{"formula": "Zr₃SiC₂", "sg": "P6₃/mmc", "xc": "r2SCAN", "color coordinate L*": 77, "redness (a*)": -2, "b*": 6, "chroma (C*ab)": 6}
{"formula": "SrMgAuZn₂", "sg": "Imm2", "xc": "r2SCAN", "remark": "metallic, and in good metals electrons carry most of the heat", "bulk/shear modulus ratio": 2.62, "longitudinal speed of sound [km s⁻¹]": 3.53, "transverse speed of sound [km s⁻¹]": 1.77, "average sound speed v_avg [km s⁻¹]": 1.99, "θD [K]": 212, "amorphous limit of the lattice thermal conductivity [W m⁻¹ K⁻¹]": 0.50}
{"formula": "Mg4P6N12S", "sg": "I-43m", "case": "electrons", "xc": "r2SCAN + SOC", "(S²σ/τ)_max at T = 900 K subject to abs(S) ≥ 100 μV/K [×10¹⁰ W/(m K² s)]": 13}
{"formula": "Y6Rh2AuTe3", "sg": "C2/m", "xc": "r2SCAN+rVV10", "small-sphere absorption in water over the 400–700 nm range [μm²/μm³]": 14, "small-sphere absorption in water over the 700–1350 nm range [μm²/μm³]": 11}
{"formula": "rock-salt KBr", "xc": "rev-vdW-DF2", "isotropic modulus of rigidity [GPa]": 8.71, "E_iso [GPa]": 22.1, "isotropic Poisson ratio ν": 0.270, "second-order elastic constant C11 [GPa]": 40.7, "second-order elastic constant C12 [GPa]": 3.8, "second-order elastic constant C13 [GPa]": 3.8, "observed": "shear modulus = 7.85 GPa, Young's modulus = 26.9 GPa (cubic, single crystal), Poisson's ratio = 0.276 (298 K, adiabatic, Hill average of single-crystal elastic constants, ultrasonic), C11 = 34.5 GPa (293 K), C12 = 5.8 GPa (NaCl type, single crystal, 298 K, adiabatic)"}
{"formula": "K2HgTiSe4", "sg": "I-42m", "xc": "HSE12", "CBM effective mass [m₀]": 3.74}
{"formula": "FeNi₂Ir", "sg": "P4/mmm", "xc": "r2SCAN", "spectral extent of optical hyperbolicity [eV]": 0.00, "⟨ε2^inter⟩ (800–2500 nm)": 44}
{"formula": "TiPd₂Au₂", "sg": "C2/m", "xc": "r2SCAN", "electron occupation of the 3d subshell per titanium atom": 2.7, "mean energy of the filled titanium 3d states measured from the Fermi level [eV]": -2.17, "electron occupation of the 4d subshell per palladium atom": 9.3, "mean energy of the filled palladium 4d states measured from the Fermi level [eV]": -2.81, "electron occupation of the 5d subshell per gold atom": 9.6, "mean energy of the filled gold 5d states measured from the Fermi level [eV]": -4.72}
{"formula": "Li₂Ba₂Mg₂Al₂GeSiN₈", "sg": "C2", "xc": "r2SCAN", "incompressibility [GPa]": 117}
{"formula": "SrZrTeO₆", "sg": "P312", "case": "at 300 K", "xc": "r2SCAN", "intragrain lattice thermal conductivity along a for a grain size of 100 nm [W m⁻¹ K⁻¹]": 4.3, "intragrain lattice thermal conductivity along b for a grain size of 100 nm [W m⁻¹ K⁻¹]": 4.3, "lattice thermal conductivity along the c axis within a single 100 nm grain [W m⁻¹ K⁻¹]": 2.5}
{"formula": "ordered Ga₀.₅Al₀.₅N", "sg": "P4/mmm", "case": "at 3 GPa", "xc": "r2SCAN", "computed minimum direct band gap [eV]": 3.009}
{"formula": "Mg₃Sb₂", "sg": "P3̄m1", "xc": "rVV10", "computed Eg [eV]": 0.00, "observed": "band gap = 0.82 eV (0 K)"}
{"formula": "NaLiAl2Te4", "sg": "I-4", "xc": "r2SCAN+rVV10", "root-mean-square displacement of sodium along the c axis at 298 K [Å]": 0.302, "u_rms of Na perpendicular to c at 298 K [Å]": 0.179, "root-mean-square displacement of lithium along the c axis at 298 K [Å]": 0.221, "u_rms of Li perpendicular to c at 298 K [Å]": 0.185, "root-mean-square displacement of aluminum along the c axis at 298 K [Å]": 0.139, "u_rms of Al perpendicular to c at 298 K [Å]": 0.139}
{"formula": "YPt₃Ga₂", "sg": "P6₃/mmc", "xc": "r2SCAN", "ρ × λ (worst axis) [×10⁻¹⁶ Ω m²]": 19.0}
{"formula": "CoSn₂", "sg": "I4/mcm", "xc": "r2SCAN", "unit-cell parameter a [Å]": 6.311, "lattice parameter c [Å]": 5.427, "observed": "a = 6.36, c = 5.45 Å (CuAl2 type, X-ray diffraction)"}
{"formula": "CaPdBN", "sg": "P4/nmm", "case": "+3% biaxial strain in the (110) plane", "xc": "r2SCAN", "remark": "doubtful", "E_strained − E_unstrained [meV per atom]": 20.59}
{"formula": "Y4GeSb2Te", "sg": "P2/m", "xc": "r2SCAN+rVV10", "small-sphere absorption in water over the 400–700 nm range [μm²/μm³]": 14, "small-sphere absorption in water over the 700–1350 nm range [μm²/μm³]": 5.9}
{"formula": "AgCuGa₂Te₂Se₂", "sg": "C2", "case": "Te vacancy defect", "xc": "r2SCAN+rVV10 with HSE06 band edges", "unpaired electron number in the q = +2 state": 0.00, "unpaired electron number in the q = 0 state": 0.00, "unpaired electron number in the q = -1 state": 1, "unpaired electron number in the q = -2 state": 0.00}
{"formula": "a-Bi₀.₆₃Zr₀.₂Ta₀.₁₇O₁.₇₇", "xc": "r2SCAN+rVV10", "remark": "a learned potential made the glass", "density (d) [g cm⁻³]": 8.085, "E [GPa]": 68.821, "average cation coordination": 5.652, "mean bond length [Å]": 2.207, "energy of formation [eV per atom]": -2.207}
{"formula": "K3SmTm2S6", "sg": "C2/m", "xc": "r2SCAN+rVV10", "enthalpy of formation [eV per atom]": -2.19}
{"formula": "HfAuIn", "sg": "F4̄3m", "xc": "r2SCAN", "ωLO,max [cm^-1]": 169}
{"formula": "MgCr₂Sb₂(PO₄)₄", "sg": "P1̄", "xc": "HSE06", "largest absolute integrated magnetization in any Cr atomic sphere [μB]": 3.10}
{"formula": "ordered Pd₂Sb₀.₅As₀.₅", "sg": "Cmc2₁", "xc": "r2SCAN", "color coordinate L*": 80, "redness (a*)": 1, "b*": 4, "chroma (C*ab)": 4}
{"formula": "Cu₂Sn₃", "sg": "R3̄c", "xc": "r2SCAN", "imaginary part of the dielectric constant due to interband transitions at 3 eV": 7.1, "imaginary part of the dielectric constant due to interband transitions at 5 eV": 4.4}